Calculated properties

Task: estimate the PBEsol result for B33 ZrNi (space group Cmcm).
Answer: electronic DOS in a window of about ±0.2 eV centered on the Fermi energy 0.684 states/eV per atom, average Fermi velocity 3.144 10⁵ m/s, direction-averaged Drude plasma frequency 3.710 eV and directionally averaged resistivity–mean free path product 14.28 10⁻¹⁶ Ω m²

Q: What does WC give for rock-salt hafnium(IV) carbide (space group Fm-3m)?
A: The electronic DOS in a window of about ±0.2 eV centered on the Fermi energy is 0.143 states/eV per atom.

Task: estimate the rev-vdW-DF2 result for a 2D sheet of TiSe2 (titanium(IV) selenide) (two layers, parallel, Se over Ti).
Answer: electronic DOS in a window of about ±0.2 eV centered on the Fermi energy 0.313 states/eV per atom

Task: estimate the LDA result for tetragonal titanium(II) hydride (+1.12% shear strain between [001] and [110]).
Answer: electronic DOS in a window of about ±0.2 eV centered on the Fermi energy 0.399 states/eV per atom, average Fermi velocity 2.381 10⁵ m/s, direction-averaged Drude plasma frequency 3.144 eV, directionally averaged resistivity–mean free path product 14.68 10⁻¹⁶ Ω m², E_strained − E_unstrained 0.027 meV per atom and τ 0.216 GPa

Q: What does r²SCAN give for WMo2 (space group I4/mmm)?
A: The electronic DOS in a window of about ±0.2 eV centered on the Fermi energy is 0.514 states/eV per atom, the average Fermi velocity is 7.518 10⁵ m/s, the direction-averaged Drude plasma frequency is 7.987 eV, the bare in-plane plasma frequency ωp,ab is 7.948 eV, the intraband plasma energy for polarisation parallel to the c axis is 8.065 eV and the directionally averaged resistivity–mean free path product is 7.117 10⁻¹⁶ Ω m².

Task: estimate the PBEsol result for TiB (space group Pnma) (-0.8% biaxial strain in the (001) plane).
Answer: electronic DOS in a window of about ±0.2 eV centered on the Fermi energy 0.494 states/eV per atom, E_strained − E_unstrained 2.919 meV per atom and avg. in-plane stress (+ = tension) -4.564 GPa

Q: What does PBEsol give for AlB2-type magnesium diboride (at 10 GPa)?
A: The electronic DOS in a window of about ±0.2 eV centered on the Fermi energy is 0.225 states/eV per atom, the average Fermi velocity is 8.614 10⁵ m/s, the direction-averaged Drude plasma frequency is 7.377 eV, the bare in-plane plasma frequency ωp,ab is 7.463 eV, the intraband plasma energy for polarisation parallel to the c axis is 7.202 eV and the directionally averaged resistivity–mean free path product is 8.515 10⁻¹⁶ Ω m².
When MgB2 (P6/mmm) is measured, the plasma energy is 6.3 eV (roughly, along c, from the spectral weight below 1.7 eV, at room temperature, by ellipsometry and reflectivity, on a single crystal). When MgB2 (P6/mmm) at ambient pressure is measured, the plasma energy is 6.3 eV (in the basal plane, 295 K, ellipsometry and reflectivity).

Q: What does PBE give for niobium indium carbide MAX phase?
A: The electronic DOS in a window of about ±0.2 eV centered on the Fermi energy is 0.440 states/eV per atom.

Q: What does r²SCAN give for the (111) surface of Fe (space group Fm-3m) (11.8 Å film) (remark: doubtful)?
A: The electronic DOS in a window of about ±0.2 eV centered on the Fermi energy is 1.938 states/eV per atom.

Q: What does RPBE give for IrAl3 (space group P63/mmc) (-3% biaxial strain in the (0001) plane)?
A: The electronic DOS in a window of about ±0.2 eV centered on the Fermi energy is 0.234 states/eV per atom, the E_strained − E_unstrained is 38.80 meV per atom and the avg. in-plane stress (+ = tension) is -13.95 GPa.

Task: estimate the PBEsol result for SrAl2Si2 (space group P-3m1).
Answer: electronic DOS in a window of about ±0.2 eV centered on the Fermi energy 0.151 states/eV per atom, direction-averaged Drude plasma frequency 2.077 eV, intraband plasma energy for polarisation parallel to the c axis 1.401 eV, directionally averaged resistivity–mean free path product 58.03 10⁻¹⁶ Ω m², in-plane ρλ product 48.02 10⁻¹⁶ Ω m² and product of resistivity and electron mean free path along the c direction 99.49 10⁻¹⁶ Ω m²

Q: What does r²SCAN give for Nb (columbium)?
A: The electronic DOS in a window of about ±0.2 eV centered on the Fermi energy is 1.447 states/eV per atom, the average Fermi velocity is 5.857 10⁵ m/s, the direction-averaged Drude plasma frequency is 9.284 eV and the directionally averaged resistivity–mean free path product is 3.945 10⁻¹⁶ Ω m².
Experimentally, it has a plasma energy of 7.21 eV (from infrared Drude fit, optical) and a product of resistivity and mean free path of 3.7 10⁻¹⁶ Ω m² (the empirical constant of Goodman and Kuhn).

Task: estimate the PBEsol result for Nb3Ag (space group Pm-3m) (on the lattice of Zr3Ag).
Answer: electronic DOS in a window of about ±0.2 eV centered on the Fermi energy 1.574 states/eV per atom and average Fermi velocity 3.097 10⁵ m/s

Task: estimate the LDA result for rock-salt hafnium(III) nitride (space group Fm-3m) (at 12 GPa).
Answer: electronic DOS in a window of about ±0.2 eV centered on the Fermi energy 0.281 states/eV per atom and average Fermi velocity 11.61 10⁵ m/s

Q: What does PBEsol give for ω-elemental tantalum (remark: doubtful: the average over energy may be far from the value at the Fermi level itself, and can even change the other way)?
A: The electronic DOS in a window of about ±0.2 eV centered on the Fermi energy is 1.040 states/eV per atom.

Task: estimate the optB88-vdW result for δ-tungsten monocarbide.
Answer: electronic DOS in a window of about ±0.2 eV centered on the Fermi energy 0.144 states/eV per atom

Task: estimate the PBE result for a sheet of VTeSe (two layers, parallel, Se over a hollow) (remark: doubtful).
Answer: electronic DOS in a window of about ±0.2 eV centered on the Fermi energy 0.378 states/eV per atom and spin polarization near the Fermi level -21.01 %

Task: estimate the r²SCAN result for TiN (titanium(III) nitride) (-1% uniaxial strain along [111]).
Answer: electronic DOS in a window of about ±0.2 eV centered on the Fermi energy 0.407 states/eV per atom, average Fermi velocity 7.276 10⁵ m/s, direction-averaged Drude plasma frequency 7.905 eV, bare in-plane plasma frequency ωp,ab 7.872 eV, intraband plasma energy for polarisation parallel to the c axis 7.971 eV and directionally averaged resistivity–mean free path product 5.973 10⁻¹⁶ Ω m²
In the lab, unstrained TiN (Fm-3m) shows a plasma energy of 7 eV.

Task: estimate the optB88-vdW result for B2 RhY (space group Pm-3m).
Answer: electronic DOS in a window of about ±0.2 eV centered on the Fermi energy 0.544 states/eV per atom and average Fermi velocity 4.742 10⁵ m/s

Task: estimate the LDA result for LaRh2Si2 (space group I4/mmm).
Answer: electronic DOS in a window of about ±0.2 eV centered on the Fermi energy 0.513 states/eV per atom

Q: What does vdW-DF-cx give for γ-titanium monoaluminide (space group P4/mmm) (at 8 GPa)?
A: The electronic DOS in a window of about ±0.2 eV centered on the Fermi energy is 0.873 states/eV per atom, the average Fermi velocity is 3.787 10⁵ m/s, the direction-averaged Drude plasma frequency is 5.113 eV, the bare in-plane plasma frequency ωp,ab is 5.291 eV, the intraband plasma energy for polarisation parallel to the c axis is 4.737 eV and the directionally averaged resistivity–mean free path product is 8.284 10⁻¹⁶ Ω m².

Q: What does PBE give for the (110) surface of Zr2CN (space group P4/mmm) (7.0 Å film)?
A: The electronic DOS in a window of about ±0.2 eV centered on the Fermi energy is 0.280 states/eV per atom.

Task: estimate the PBE+D3(BJ) result for CaSi2Ge2 (space group P-3m1).
Answer: electronic DOS in a window of about ±0.2 eV centered on the Fermi energy 0.261 states/eV per atom

Task: estimate the PW91 result for TiAl2 (space group I4/mmm).
Answer: electronic DOS in a window of about ±0.2 eV centered on the Fermi energy 0.517 states/eV per atom and average Fermi velocity 4.604 10⁵ m/s